First-principles data

1. BaHfZn4 (#191): DFT (r2SCAN) elastic shear modulus 33.0 GPa, modulus of elasticity 84.2 GPa, Poisson coefficient 0.28, density 7.31 g/cm3, bulk modulus B 61.8 GPa, Ranganathan–Ostoja-Starzewski anisotropy index 1.5
2. Ag2GaTe3 (#9): r2SCAN+rVV10 elastic shear modulus 9 GPa, modulus of elasticity 26 GPa
3. MgAgAuAl (#216): DFT (r2SCAN) elastic shear modulus 34.4 GPa, modulus of elasticity 93.0 GPa, Poisson coefficient 0.35, density 8.88 g/cm3, bulk modulus B 105 GPa, Ranganathan–Ostoja-Starzewski anisotropy index 3.5
4. La2RhIrGe4 (#38): DFT (r2SCAN) elastic shear modulus 43.6 GPa, modulus of elasticity 116 GPa, Poisson coefficient 0.32, density 8.63 g/cm3, bulk modulus B 109 GPa, Ranganathan–Ostoja-Starzewski anisotropy index 0.27
5. Nb3VMn8 (#1): DFT (r2SCAN) elastic shear modulus 89.4 GPa, modulus of elasticity 207 GPa, Poisson coefficient 0.16, density 7.35 g/cm3, bulk modulus B 102 GPa, Ranganathan–Ostoja-Starzewski anisotropy index 0.04
6. CaPtGeSi2 (#107): DFT (r2SCAN) elastic shear modulus 42.5 GPa, modulus of elasticity 112 GPa, Poisson coefficient 0.32, density 6.59 g/cm3, bulk modulus B 103 GPa, Ranganathan–Ostoja-Starzewski anisotropy index 0.09
7. YSc2P3 (#164): DFT (r2SCAN) elastic shear modulus 66.6 GPa, modulus of elasticity 163 GPa, Poisson coefficient 0.22, density 3.73 g/cm3, bulk modulus B 97.3 GPa, Ranganathan–Ostoja-Starzewski anisotropy index 0.31
8. Hg8Zn3NiTe12 (#1): r2SCAN+rVV10 elastic shear modulus 13 GPa, modulus of elasticity 36 GPa
9. ZrOSe (P4/nmm): r2SCAN+rVV10 elastic shear modulus 84 GPa, modulus of elasticity 213 GPa
10. Th2B2C3 (#58): DFT (r2SCAN) elastic shear modulus 97.6 GPa, modulus of elasticity 244 GPa, Poisson coefficient 0.25, density 9.02 g/cm3, bulk modulus B 162 GPa, Ranganathan–Ostoja-Starzewski anisotropy index 0.38
11. KI (#194): DFT (r2SCAN) elastic shear modulus 6 GPa, modulus of elasticity 16 GPa [experiment: KI (Fm-3m): Young's modulus = 14 GPa; KI (NaCl structure, Fm-3m): shear modulus = 5.96 GPa (polycrystal, 298 K, Voigt-Reuss-Hill average of single-crystal constants, from single-crystal elastic constants)]
12. CsLaCdTe3 (#63): r2SCAN+rVV10 elastic shear modulus 11.7 GPa, modulus of elasticity 29.3 GPa, Poisson coefficient 0.25, density 5.40 g/cm3, bulk modulus B 18.4 GPa, Ranganathan–Ostoja-Starzewski anisotropy index 1.8 [experiment: density = 5.404 g/cm³ (orthorhombic, calculated from X-ray cell)]
13. Ca6PdAu5 (Cmmm): DFT (r2SCAN) elastic shear modulus 22.8 GPa, modulus of elasticity 60.2 GPa, Poisson coefficient 0.32, density 7.98 g/cm3, bulk modulus B 56.5 GPa, Ranganathan–Ostoja-Starzewski anisotropy index 0.09
14. MnFeGa2 (#47): DFT (r2SCAN) elastic shear modulus 68.7 GPa, modulus of elasticity 173 GPa, Poisson coefficient 0.26, density 7.72 g/cm3, bulk modulus B 121 GPa, Ranganathan–Ostoja-Starzewski anisotropy index 0.53
15. LaAsS (Pnma): DFT (r2SCAN) elastic shear modulus 47.7 GPa, modulus of elasticity 118 GPa, Poisson coefficient 0.24, density 5.66 g/cm3, bulk modulus B 75.8 GPa, Ranganathan–Ostoja-Starzewski anisotropy index 0.25
16. Ba3LuIr2O9 (#194): DFT (r2SCAN) elastic shear modulus 53.5 GPa, modulus of elasticity 142 GPa, Poisson coefficient 0.33, density 8.65 g/cm3, bulk modulus B 137 GPa, Ranganathan–Ostoja-Starzewski anisotropy index 0.24
17. LaRhCu4 (#65): DFT (r2SCAN) elastic shear modulus 51.8 GPa, modulus of elasticity 137 GPa, Poisson coefficient 0.32, density 8.79 g/cm3, bulk modulus B 128 GPa, Ranganathan–Ostoja-Starzewski anisotropy index 0.24
18. Ba3NTe (#221): r2SCAN+rVV10 elastic shear modulus 24 GPa, modulus of elasticity 60 GPa
19. LaNiZn (P-62m): DFT (r2SCAN) elastic shear modulus 23.4 GPa, modulus of elasticity 63.5 GPa, Poisson coefficient 0.36, density 7.38 g/cm3, bulk modulus B 72.9 GPa, Ranganathan–Ostoja-Starzewski anisotropy index 0.74
20. TiPdCu (I4mm): DFT (r2SCAN) elastic shear modulus 56.0 GPa, modulus of elasticity 152 GPa, Poisson coefficient 0.35, density 8.49 g/cm3, bulk modulus B 170 GPa, Ranganathan–Ostoja-Starzewski anisotropy index 4.9
21. BaMnF4 (#36): r2SCAN+U elastic shear modulus 24 GPa, modulus of elasticity 62 GPa
22. Y3Ni13B2 (#191): DFT (r2SCAN) elastic shear modulus 82.6 GPa, modulus of elasticity 213 GPa, Poisson coefficient 0.29, density 7.74 g/cm3, bulk modulus B 169 GPa, Ranganathan–Ostoja-Starzewski anisotropy index 0.05
23. Be2(BO3)(NO3) (#1): DFT (r2SCAN) elastic shear modulus 35 GPa, modulus of elasticity 91 GPa
24. LaY2SnC (#123): DFT (r2SCAN) elastic shear modulus 55.8 GPa, modulus of elasticity 135 GPa, Poisson coefficient 0.21, density 5.89 g/cm3, bulk modulus B 77.5 GPa, Ranganathan–Ostoja-Starzewski anisotropy index 0.25
25. Na2TaW5N8 (#59): DFT (r2SCAN) elastic shear modulus 166 GPa, modulus of elasticity 408 GPa
26. EuPS3 (P21/c): DFT (r2SCAN) elastic shear modulus 18.6 GPa, modulus of elasticity 47.3 GPa, Poisson coefficient 0.27, density 3.97 g/cm3, bulk modulus B 34.1 GPa, Ranganathan–Ostoja-Starzewski anisotropy index 0.51
27. Ba3MgTiWO9 (P63mc): DFT (r2SCAN) elastic shear modulus 64.6 GPa, modulus of elasticity 164 GPa, Poisson coefficient 0.27, density 6.53 g/cm3, bulk modulus B 120 GPa, Ranganathan–Ostoja-Starzewski anisotropy index 0.23
28. Mg2FeNb2O8 (C2/c): r2SCAN+U elastic shear modulus 62 GPa, modulus of elasticity 163 GPa
29. WC-type NbN: DFT (r2SCAN) elastic shear modulus 226 GPa, modulus of elasticity 553 GPa, Poisson coefficient 0.22, density 8.17 g/cm3, bulk modulus B 331 GPa, Ranganathan–Ostoja-Starzewski anisotropy index 0.18 [experiment: NbN (hexagonal epsilon, P63/mmc): bulk modulus = 373 GPa (ceramic, 300 K, ultrasonic measurements); NbN (hexagonal epsilon-NbN, P63/mmc): Poisson's ratio = 0.272 (ceramic, 300 K, ultrasonic interferometry); NbN (hexagonal): Young's modulus = 480 GPa, density = 8.4 g/cm³; NbN (phase not stated): shear modulus = 156 GPa (isotropic average)]
30. AgCuInGaTe4 (#82): r2SCAN+rVV10 elastic shear modulus 20 GPa, modulus of elasticity 52 GPa
31. La5Ge2As (I4/mcm): DFT (r2SCAN) elastic shear modulus 25.9 GPa, modulus of elasticity 65.1 GPa, Poisson coefficient 0.26, density 6.61 g/cm3, bulk modulus B 44.1 GPa, Ranganathan–Ostoja-Starzewski anisotropy index 0.28
32. AlRhBr2Cl4 (P-1): r2SCAN+rVV10 elastic shear modulus 9 GPa, modulus of elasticity 22 GPa